| crystal | symmetry | case | theory | remark | result | experiment |
|---|---|---|---|---|---|---|
| beta-lithium phosphate | Pmn2₁ | uniaxial strain ∥ [100]: -3% | mBEEF | doubtful: the cell isn't fully relaxed | energy relative to the unstrained cell 3.853 meV/atom; uniaxial stress, positive in tension -4.195 GPa | - |
| germanium diarsenide | Pbam | - | r²SCAN+rVV10 shifted to the HSE06 gap | - | calculated onset above band gap 0.21 eV; onset of direct absorption at 10 per μm 2.23 eV; direct absorption at 589 nm 9.2 per μm; efficiency of an ideal solar cell 0.5 μm thick by direct absorption 27.6 % | - |
| Ba2Ge | Pnma | Nd on Ba's site, site 4c at 0.15 0.25 0.58, in the growth that favours it most | r²SCAN with HSE06 band edges | further charges may be stable | formation energy with Fermi level at valence band top (charge +1) -0.26 eV; formation energy with Fermi level at valence band top (charge 0) 0.05 eV | - |
| beta-K2SO4-type Cs2SeO4 | Pnma | - | DFT (r2SCAN) | - | volume 21.9 Å³ per atom | volume 21.58 Å³/atom (diffraction) |
| Hf₂CN₄ | P3̄m1 | - | HISS | - | calculated band gap 4.09 eV | - |
| YRh₂AlGe | P4/nmm | - | SevenNet-0 (machine-learned potential) | without LO-TO splitting | highest zone-center phonon 305 cm⁻¹ | - |
| La₂RuGa₁₂ | P4/nbm | - | DFT (r2SCAN) | - | resistivity times mean free path along worst axis 101 ×10⁻¹⁶ Ω m² | - |
| Nb3VMn8 | P1 | - | DFT (r2SCAN) | - | states at the Fermi level per eV per atom of its element (Nb 4d) 1.04; states at the Fermi level per eV per atom of its element (V 3d) 1.11; states at the Fermi level per eV per atom of its element (Mn 3d) 0.52 | - |